With r2SCAN+rVV10, we obtain for Cu2MgSiS4 (I-42m) a V/N of 18.4 A^3/atom. In the lab, Cu2MgSiS4 (Pmn21) shows a volume of 18.83 Å³/atom (293 K, diffraction).
With PET-OMAD-S (machine-learned potential), we obtain for Cu$_{5}$PdSn$_{2}$ (I4/mmm) a V/N of 14.2 A^3/atom.
Calculations on Ba2Zn6In (P-3m1) with r2SCAN yield a V/N of 23.0 A^3/atom.
With r2SCAN, we obtain for Sc5Co4In (P4/mmm) a V/N of 17.0 A^3/atom.
Calculations on Ca$_{3}$Hg$_{2}$As$_{4}$ (C2/m) with SOGGA yield a V/N of 22.8 A^3/atom.
With HSE06, we obtain for SrHgIn$_{2}$Ge (I4mm) (-1.6% biaxial strain in the (110) plane) a V/N of 26.5 A^3/atom.
Calculations on BaYNO (P4/mmm) with TM yield a V/N of 18.0 A^3/atom.
With HSE06, we obtain for Ta$_{3}$OsRu$_{2}$Fe$_{3}$Zn$_{3}$ (Imm2) (remark: doubtful) a V/N of 14.5 A^3/atom.
Calculations on HfTi2InC (P4/mmm) with HSE06 yield a V/N of 16.1 A^3/atom.
With r2SCAN, we obtain for ScTi$_{4}$Rh$_{5}$ (P4/mmm) a V/N of 15.1 A^3/atom.
With r2SCAN, we obtain for Ca$_{4}$YZn$_{5}$ (P4/mmm) a V/N of 24.0 A^3/atom.
With r2SCAN, we obtain for SrMgAg2 (P63/mmc) a V/N of 26.1 A^3/atom.
Calculations on ScGaAl$_{2}$N$_{4}$ (Cmmm) (+1.5% uniaxial strain along [100]) with PBEsol yield a V/N of 9.4 A^3/atom.
Calculations on Ni$_{4}$IrCu$_{2}$ (C2/m) with r2SCAN yield a V/N of 11.3 A^3/atom.
With r2SCAN, we obtain for VNiPd2 (I4/mmm) a V/N of 13.3 A^3/atom.
Calculations on TaNbB$_{4}$ (Immm) with PET-OMat-S (machine-learned potential) yield a V/N of 9.3 A^3/atom.